First-principles data

| crystal | space group | system | functional | remark | result | expt. |
|---|---|---|---|---|---|---|
| MgTeO4 | P2/c | C on O's site, site 4g at 0.28 0.4 0.07 | r2SCAN with HSE06 band edges | - | unpaired electrons (charge +2) 0.00; unpaired electrons (charge +1) 1; unpaired electrons (charge 0) 0.00; unpaired electrons (charge -2) 0.00 | - |
| K₃NpPu₃Se₈ | R3̄m | - | r2SCAN+rVV10 | - | electron mass (in the ab plane) 2.6 m_e | - |
| PdTe5 | P2/m | +3.6% shear strain between [100] and [010] | r2SCAN | - | mean distance to the nearest neighbour 2.784 Å; shortest distance from Te to its first shell of neighbours 2.712 Å; longest distance from Te to its first shell of neighbours 3.513 Å | - |
| Zr₁₀C₉ | C2/c | - | r2SCAN | - | states at the Fermi level 0.22 per eV per atom | - |
| CuScTiS₄ | Imma | - | r2SCAN | - | resistivity times mean free path along worst axis 895 ×10⁻¹⁶ Ω m² | - |
| Au8Ga2Sn | C2/m | - | r2SCAN | - | resistivity times mean free path along worst axis 14.0 ×10⁻¹⁶ Ω m² | - |
| Ra₂YMoO₆ | Fm3̄m | -1.5% biaxial strain in the (001) plane | LDA | - | density of states within about 0.2 eV of the Fermi level 0.345 states/eV per atom | - |
| V14CrIr | Cmmm | - | r2SCAN | - | states at Fermi level with spin-orbit coupling 1.17 per eV per atom; cohesive energy with spin-orbit coupling 4.81 eV/atom | - |
| monoclinic double perovskite Sr₂CaMoO₆ | - | small electron polaron | r2SCAN | - | trapping energy 0.35 eV; level below conduction band 1.23 eV; distortion energy 0.88 eV; hopping barrier 0.18 eV | - |
| BaSm2CuO5 | Pnma | - | r2SCANh | - | volume 14.4 Å³ per atom | volume = 14.42 Å³/atom (diffraction) |
| La₆NiRu₂Cl₃ | C2/m | - | r2SCAN+rVV10 | - | electrons per atom (filled shells, Ru 4d) 7.4; band centre from the Fermi level (filled shells, Ru 4d) -1.92 eV; electrons per atom (filled shells, Cl 3p) 5.4; band centre from the Fermi level (filled shells, Cl 3p) -6.11 eV | - |
| ZnIn₂GeAs₄ | I4̄2m | - | SG4 | - | volume 25.2 Å³ per atom | - |
| SnGe2F6 | C2/c | electrons | r2SCAN + SOC | - | Seebeck coefficient at 300 K (doping 1e+18 per cm³) -560 μV/K; Seebeck coefficient at 300 K (doping 1e+19 per cm³) -364 μV/K; Seebeck coefficient at 300 K (doping 1e+20 per cm³) -180 μV/K; Seebeck coefficient at 300 K (doping 1e+21 per cm³) -55 μV/K | - |
| RhPtZn | Pm | - | r2SCAN | - | mean Bader charge (Rh) -0.16 e; mean Bader charge (Pt) -0.42 e; mean Bader charge (Zn) 0.58 e | - |
| B1 plutonium antimonide | - | +1.5% biaxial strain in the (001) plane | r2SCAN | - | magnetic moment 2.50 μB per atom | unstrained PuSb (Fm-3m): saturation moment per atom = 0.335 μB (magnetization along the easy [100] axis) |
| burnt lime | - | valence-band holes | PBEsol on HSE06 bands + SOC | - | highest phonon energy 71 meV | - |
| La₃CuSnSe₇ | P6₃ | antisite lanthanum on the copper sublattice (La_Cu), in the growth that favours it most | r2SCAN+rVV10 with HSE06 band edges | further charges may be stable | formation energy with Fermi level at valence band top (charge +2) 0.27 eV | - |
| MnNi₆Rh₅ | Immm | - | r2SCAN + SOC | - | spin magnetisation 1.07 T | - |
| ordered ZnTe₀.₅Se₀.₅(1 0 0) | P4̄m2 | ZnSe termination above ZnTe, from the bulk band edges | HSE06 | - | surface electron affinity 3.77 eV | - |
| G-phase Mg₆Ni₁₆Ge₇ | - | - | r2SCAN, for the best-conducting or the mean polarisation | above a zero of ε1 at 3.15 eV that is too damped to count | energy of the lowest plasmon for the best-conducting or the mean polarisation 19.72 eV | - |
| In₃BP₃As | Amm2 | - | r2SCAN | - | lowest optical phonon at the zone centre (negative if imaginary) 50.15 cm⁻¹; mean lattice thermal conductivity at 300 K 8.646 W/(m K); mean lattice thermal conductivity at 300 K with a single isotope of each element 8.670 W/(m K) | - |
| ordered Cd₀.₅Hg₀.₅SiP₂ | I4̄ | on the lattice of MgHgSi2P4 | HSE06 | - | calculated smallest direct gap 1.895 eV; hole mass (harmonic mean over directions) 0.282 m_e | - |
| metaboric acid | Pca2₁ | - | r2SCAN+rVV10 | - | volume 6.8 Å³ per atom | HBO2 (P21/c): volume = 8.79 Å³/atom (183 K, diffraction) |
| MgCuP | Pnma | substitutional aluminum on the magnesium site (Al_Mg), in the growth that favours it most | r2SCAN with HSE06 band edges | further charges may be stable | formation energy with Fermi level at valence band top (charge +1) 1.06 eV; formation energy with Fermi level at valence band top (charge 0) 1.55 eV | - |
| BaAg₂SnSe₂S₂ | C2 | - | HSE06 | - | calculated band gap 1.07 eV | - |
| La₆GaSn₂ | - | slab cut parallel to the (101̄0) plane, about 7 Å thick (on the ordered crystal's own axes), with Sc for the outermost La | PBEsol | - | mean distance to the nearest neighbour 3.020 Å; height between the outermost atoms 4.395 Å; distance from a replaced site to the nearest atom of the rest of the film 2.964 Å | - |
| HgAs₂O₆ | P3̄1m | - | r2SCAN + SOC | - | undoped Seebeck coefficient with scattering by density of states (900 K) -745 μV/K | - |
| Sr₂Mg₂P₃ | C2/m | - | r2SCAN + SOC | The undoped crystal's own electrons and holes change the coefficient by 10 μV/K or more up to 10¹⁹ per cm³ at 900 K, and the second set's often at heavier doping and lower temperature too. Those values hang on the gap, and on giving electrons and holes the same relaxation time. r2SCAN usually makes a gap too narrow. HSE06 gives these bands a gap of 1.10 eV | undoped Seebeck coefficient (600 K) -38 μV/K | - |
| Ru₃Sr/amorphous SiO₂ stack | - | - | r2SCAN | a learned potential made the glass | effective work function 3.127 eV; work function of the parted electrode 2.383 eV; unrelaxed work of separation 1.957 J/m² | - |
| ordered Ga₀.₅Al₁.₅NP | P3m1 | +3% biaxial strain in the (0001) plane | PBEsol | - | lowest optical phonon at the zone centre (negative if imaginary) 78.62 cm⁻¹ | - |
| RbErMgCl₆ | P3̄1c | - | r2SCAN+rVV10 | - | electron mass (in the ab plane) 2.2 m_e; electron mass (along c) 26 m_e | - |
| Ba₂AlGe₂ | Ibam | - | r2SCAN | metallic, and in good metals electrons carry most of the heat | bulk over shear modulus 1.96; longitudinal sound speed 3.53 km/s; transverse sound speed 1.94 km/s; mean sound speed 2.17 km/s; Debye temperature 203 K; minimum lattice thermal conductivity 0.41 W/(m K) | - |